Simulation summary

TeAsCl (space group C2/m) by PET-OMat-S+D3(BJ) (machine-learned potential) => atomic volume 26 Å^3/atom
NaLi$_{2}$CrF$_{6}$ (space group R3) by r²SCAN+U => atomic volume 11 Å^3/atom
PtPdNi2 (space group R-3m) by EAM (force field) => atomic volume 13 Å^3/atom
MnFe$_{2}$Pt$_{2}$Pd$_{5}$ (space group P4mm), (001) biaxial strain, ε = -2.4% by DFT-PBEsol => atomic volume 14 Å^3/atom
SrCa2Al (space group P4/mmm) by DFT (r2SCAN) => atomic volume 37 Å^3/atom
cubic Nb3PuBa4O12 (space group Im-3m) by DFT (r2SCAN) => atomic volume 15 Å^3/atom
Hf$_{2}$CuSi$_{2}$ (space group C2/m) by DFT (r2SCAN) => atomic volume 16 Å^3/atom
Ge$_{3}$Si$_{7}$ (space group R3m), (0001) biaxial strain, ε = +0.75% by Tersoff (force field) => atomic volume 21 Å^3/atom
PbBi2O4 (space group C2) by optB86b-vdW => atomic volume 18 Å^3/atom
B4 magnesium sulfide by DFT-PBEsol => atomic volume 23 Å^3/atom; vs measured: MgS (Fm-3m): volume = 17.61 Å³/atom (diffraction)
V$_{6}$MnCo (space group Cmmm), 5 GPa by HISS => atomic volume 12 Å^3/atom
Pb3Zn5S6Te2 (space group P3m1) by PET-OMAD-S (machine-learned potential) => atomic volume 26 Å^3/atom
Ir$_{2}$Co$_{8}$NiPt (space group C2) by MACE-MPA-0 (machine-learned potential) => atomic volume 12 Å^3/atom
cubic rubidium hexaiodotellurate by DFT (r2SCAN) => atomic volume 45 Å^3/atom
Ti$_{2}$Cu (space group P2$_{1}$/m) by DFT (r2SCAN) => atomic volume 15 Å^3/atom
Pb$_{4}$Hg$_{2}$S$_{5}$Se (space group P3m1) by PET-OMat-S (machine-learned potential) => atomic volume 33 Å^3/atom